Calculated properties

rhombohedral Pd₄Al₃Ge (R3) by r2SCAN -> bulk modulus B 161 GPa
bilayer with MoSTe on top of W₀.₇₅Mo₀.₂₅Te₂ by r2SCAN+rVV10 -> interface binding energy 17.5 meV/Å², interlayer spacing 3.94 angstrom, interface dipole Δ -0.0337 eV
amorphous silicon aluminum oxynitride (Si₀.₇₈Al₀.₂₂O₀.₆₆₇N₀.₈₁₅) by r2SCAN+rVV10 (remark: a learned potential made the glass; this method failed its lab check; its conductivities tend to be low) -> AF thermal conductivity at 100 K 0.474 W/(m·K), AF thermal conductivity at 150 K 0.744 W/(m·K), AF thermal conductivity at 200 K 0.949 W/(m·K), AF thermal conductivity at 250 K 1.10 W/(m·K), AF thermal conductivity at 400 K 1.37 W/(m·K), AF thermal conductivity at 500 K 1.47 W/(m·K)
tetragonal ScV₂Pt₉ (P4/mmm) by r2SCAN -> magnetization M 0.20 μB/atom
trigonal La₂O₃ (P3̄m1), temperature: 300 by Boltzmann equation in PET-MAD, on a structure that the potential relaxed and DFT didn't -> MLIP-BTE ⟨κ_lat⟩ at 300 K 3.64 W/(m·K), largest eigenvalue of the κl tensor at 300 K (MLIP + BTE) 3.88 W/(m·K), lowest principal lattice thermal conductivity (LTC) at 300 K from a phonon BTE calculation with a machine learning potential (MLP) 3.17 W/(m·K), ratio of maximum to minimum directional lattice thermal conductivity at 300 K from the Boltzmann transport equation with a machine learning interatomic potential 1.23, MLIP-BTE average κ_lat at 300 K with no isotope scattering 3.65 W/(m·K), mean ratio of phonon linewidth to phonon frequency at 300 K from the Boltzmann equation with MLIP force constants 4.03 %
cubic Sr₄Ru₆O₁₈F (I23) by r2SCAN -> Sr-site Vzz 5.16 ×10²¹ V/m², (Vxx − Vyy)/Vzz at the Sr site 0.00, unsigned quadrupole coupling constant (QCC) of Sr 38.1 MHz, highest Sr NQR frequency 6.35 MHz, Ru-site Vzz -4.33 ×10²¹ V/m², (Vxx − Vyy)/Vzz at the Ru site 0.15
Na2NiO3 (C2/m), on the lattice of Na2PdO3 by CAM-B3LYP -> computed minimum direct energy gap 5.395 eV
rhombohedral CdTi₂C (R3m) by HSE06 -> formation energy per atom -0.64 eV/atom
tetragonal Zr₂RhGe₂ (P4/mbm) by r2SCAN -> L* (CIELAB colour) 75, CIE 1976 a* coordinate 0.00, b* 0.00, colour coordinate C* (CIELAB) 1
monoclinic SrFeTeO₆ (C2) by r2SCAN+U -> cv at 298 K 0.459 J/g·K
orthorhombic PrBS₃ (Pna2₁) by r2SCAN -> elastic modulus c44 40.1 GPa, elastic modulus c55 35.3 GPa, elastic modulus c66 28.0 GPa
A15 Zr3Au (Pm-3n) by rev-vdW-DF2 -> average volume per atom 20.6 Å³ per atom [expt.: volume 20.64 Å³/atom (diffraction)]